In the laboratory, Mg(BH4)2 (P42nm, 22 atoms per cell, synchrotron powder X-ray diffraction) shows a unit cell volume of 182 Å³.
In the laboratory, CaNi5 (CaCu5 type, P6/mmm, 6 atoms per cell) shows a unit cell volume of 83.52 Å³.